Computed values

Formula; Symmetry; Case; measured; Theory; Result
CO₂; Pnma, No. 62; -; -; MGGAC; calculated smallest valence-to-conduction band gap at the same k-point 7.971 eV
C₁₀H₂₂; P1̄, No. 2; at 1 GPa; -; mBJ; calculated smallest valence-to-conduction band gap at the same k-point 9.285 eV
Hf₄Pt₄TlInSb₂; I4̄, No. 82; -; -; HSE06; calculated smallest valence-to-conduction band gap at the same k-point 1.149 eV
Ba₄AsTe₂I; I4/mmm, No. 139; -; -; M06-SX; "calculated smallest valence-to-conduction band gap at the same k-point 1.509 eV; directionally averaged hole effective mass (harmonic mean) 0.530 m0"
t-Se; -; uniaxially strained by +1% along [0001]; unstrained Se (P3221): smallest direct gap = 1.95 eV (at an unstated temperature); HSE06+D3(BJ); calculated smallest valence-to-conduction band gap at the same k-point 1.531 eV
Ga₂GeSe; I4̄2d, No. 122; at 8 GPa; -; revM06; calculated smallest valence-to-conduction band gap at the same k-point 3.239 eV
C₁₀H₁₈; P2₁/c, No. 14; -; -; r2SCAN+rVV10; calculated smallest valence-to-conduction band gap at the same k-point 6.481 eV
Sc₂Se₃; Fddd, No. 70; uniaxially strained by +3% along [001]; unstrained Sc2Se3 (Fddd): band gap = 2.13 eV; HSE06; calculated smallest valence-to-conduction band gap at the same k-point 1.440 eV